First-principles data

At the DFT (PBE) level, a freestanding sheet of SnTe shows a calculated bandgap energy of 0.7 eV.

According to r²SCAN+rVV10, monoclinic Sr2Sb2O2S3 (space group No. 15) has a calculated bandgap energy of 1.9 eV. Experiment gives Sr2Sb2O2S3 (P21/c) a band gap of 2.44 eV (powder, diffuse reflectance).